Computed values

According to r2SCAN, intermetallic Pd<sub>8</sub>AuGa<sub>2</sub> (Immm, #71) has an electrons per atom (filled shells, Ga 4p) of 2.0 and a band centre from the Fermi level (filled shells, Ga 4p) of -3.71 eV.
According to r2SCAN, paracostibite (cobalt antimony sulfide) (absolute temperature 600 K) has a frequency below which heat is carried (50%) of 68 cm-1 and a frequency below which heat is carried (90%) of 134 cm-1.
According to r2SCAN+rVV10, cubic LiTl (111) on rhombohedral Bi<sub>2</sub>Te<sub>2</sub>S (0001), coincidence cell 2 (remark: this method failed a lab check: work of separation) has a work of separation of 0.548 J/m².
According to Ziman's formula (on r2SCAN's electron-phonon coupling, with PBEsol's spin-orbit correction), intermetallic Ti<sub>3</sub>Ir<sub>2</sub>In<sub>3</sub> (P-62m, #189) has a rise of the phonon-limited resistivity with temperature at 300 K of 0.372 % per K.
At the r2SCAN level, LaPtAuIn (F-43m) shows a states at Fermi level with spin-orbit coupling of 0.55 per eV per atom.
At the r2SCAN+SOC level, hcp cobalt (P6<sub>3</sub>/mmc, #194) shows an orbital moments (spins along c, Co) of 0.083 μB and an orbital moments (spins along a, Co) of 0.079 μB.
At the PBEsol level, intermetallic AlGa (Amm2, #38) (superlattice, 1/1 stacking) shows a density of states within about 0.4 eV of the Fermi level of 0.394 states/eV per atom.
According to HSE06, on the structure from r2SCAN+U, La3MoO6 (R-3) has an electronic permittivity of 4.16.
According to r2SCAN+U, Ti5O9 (P1) has a bulk over shear modulus of 2.25, a longitudinal sound speed of 8.49 km/s, a transverse sound speed of 4.48 km/s, a mean sound speed of 5.01 km/s, a Debye temperature of 677 K and a minimum lattice thermal conductivity of 2.0 W/(m K).
According to r2SCAN+rVV10, UMg2Tl2S6 (C2/m) has a field gradient Vzz (U) of 3.36 ×10²¹ V/m² and a field gradient's asymmetry (U) of 0.19.
At the vdW-DF level, Zn<sub>3</sub>Ge (zinc germanide) (Immm, #71) shows a density of states within about 0.4 eV of the Fermi level of 0.285 states/eV per atom.
At the r2SCAN+rVV10 level, Rb<sub>4</sub>UNp<sub>3</sub>S<sub>8</sub> (rubidium uranium neptunium sulfide) (R-3m, #166) shows a volume of 28.5 Å³/atom.
At the TASK level, PtGeSi (P4/nmm) shows a density of states within about 0.2 eV of the Fermi level of 0.274 states/eV per atom.
According to r2SCAN, RbS2IO8 (C2/m) has a nearest neighbours (S–O) of 1.44 Å, a nearest neighbours (I–O) of 2.15 Å and a nearest neighbours (Rb–O) of 2.86 Å.
According to GFN1-xTB (tight binding), SC16 gallium arsenide (uniaxially strained by +1% along [001]) has an energy relative to the unstrained cell of 0.602 meV/atom and a uniaxial stress, positive in tension of 0.844 GPa.
At the LDA level, Cs<sub>2</sub>GeClBr<sub>5</sub> (I4mm, #107) shows a calculated smallest direct gap of 1.000 eV.
According to r2SCAN+rVV10, MgBeTe<sub>2</sub> (magnesium beryllium telluride) (I-42d, #122) (absolute temperature 300 K) has a lattice thermal conductivity of 15 W/(m K), an isotopically pure lattice thermal conductivity of 17 W/(m K), a lattice thermal conductivity in 100 nm grains of 7.1 W/(m K), a lattice thermal diffusivity of 11 mm²/s, an isochoric heat capacity of 1.35 MJ/(m³ K) and a heat capacity weighted anharmonic linewidth percent of frequency of 0.48.
At the r2SCAN+rVV10 level, Ca<sub>3</sub>IBr<sub>5</sub> (Cmmm, #65) shows an energy above hull of 24 meV/atom, a cohesive energy of 3.92 eV/atom, a density of 3.47 g/cm³ and a formation energy with spin-orbit coupling of -2.193 eV/atom.
At the r2SCAN level, intermetallic Sc<sub>6</sub>Ni<sub>5</sub>Zn (Cmmm, #65) shows a wavelength (dip in reflectance) of 570 nm and a reflectance (dip in reflectance) of 33 %.
At the a Pourbaix diagram (r2SCAN, with tabulated energies of ions and oxides) level, HfTa<sub>2</sub>C<sub>3</sub> (hafnium tantalum carbide) (Immm, #71) (pH: 1) shows a driving force to decompose in water at pH 1 and 0.3 V of 2.49 eV per atom, a share of its atoms other than O and H that dissolve or leave as gas at pH 1 and 0.3 V of 50 % and a volume of the solids with oxygen that it turns into at pH 1 and 0.3 V, over its own of 1.7.
At the r2SCAN+rVV10 level, Cs<sub>2</sub>KTaTe<sub>4</sub> (cesium potassium tantalum telluride) (I-42m, #121) shows a hole mass (in the ab plane) of 0.93 m_e and a hole mass (along c) of 1.4 m_e.
At the r2SCAN level, intermetallic ZrRhIn<sub>5</sub> (P4/mmm, #123) shows an absorption of a small sphere in water (400 to 700 nm) of 13 μm²/μm³ and an absorption of a small sphere in water (700 to 1350 nm) of 5.7 μm²/μm³.
At the r2SCAN level, LaYRhPd (F-43m) shows a permittivity at 633 nm (ε1) of -0.59 and a permittivity at 633 nm (ε2) of 17.
At the GLLB-SC level, Cu<sub>2</sub>Ga<sub>2</sub>Se<sub>3</sub>S (C2, #5) shows a calculated excess of the least direct gap over the band gap in GLLB-SC of 0.00 eV.
At the r2SCAN level, intermetallic Ba<sub>2</sub>PdAgAl<sub>6</sub> (R-3m, #166) shows a wavelength (dip in reflectance) of 480 nm and a reflectance (dip in reflectance) of 54 %.
According to r2SCAN+rVV10 and r2SCAN, KNdGeS<sub>4</sub> (P2<sub>1</sub>, #4) has a strongest Raman line of 377 cm-1, a strongest Raman line percent of area of 33, a strongest Raman line efficiency of 650 ×10⁻⁹ per cm per sr, a total Raman efficiency of 2000 ×10⁻⁹ per cm per sr and a mean electronic permittivity of 4.57.
According to r2SCAN+rVV10, Ba<sub>3</sub>GeS<sub>5</sub> (Pnma, #62) has a nearest neighbours (Ge–S) of 2.18 Å and a nearest neighbours (Ba–S) of 3.04 Å.
According to r2SCAN+rVV10, InSnSb (P3m1) has an interband ε2 (0.5 eV) of 56, an interband ε2 (0.75 eV) of 60, an interband ε2 (1 eV) of 76, an interband ε2 (1.25 eV) of 88, an interband ε2 (1.5 eV) of 51 and an interband ε2 (2 eV) of 24.
At the PBEsol+DMFT level, SRO (P6<sub>3</sub>mc, #186) (under 10 GPa pressure) shows a largest lasting moment of a d shell in the paramagnet of 0.646 μB, a largest instantaneous moment of a d shell of 1.615 μB and a mass enhancement of the quasiparticles of 1.753.
According to r2SCAN+rVV10, Hf<sub>7</sub>TiO<sub>16</sub> (hafnium titanium oxide) (P1, #1) has a formation energy of -3.77 eV/atom.
At the LDA level, SrPbAlNbO<sub>6</sub> (F-43m, #216) (remark: doubtful: the cell and its end members may not have kept one structure) shows an energy of mixing from Sr2AlNbO6 and Pb2AlNbO6 in the Fm-3m structure of -0.729 meV/atom.
At the r2SCAN level, Li<sub>4</sub>NbO<sub>4</sub> (lithium niobium oxide) (P2/c, #13) (wavelength: 633, thickness: 10) shows a least plasma energy over polarisations of 0.86 eV, a ratio of the second-greatest to the greatest of the three principal plasma energies of 0.97, a width of the clear window above the lowest plasmon of 2.98 eV, a reflectance at 633 nm of 8 %, a plasmonic quality −ε1/ε2 at 633 nm of 0.00 and a lightness L* of 23.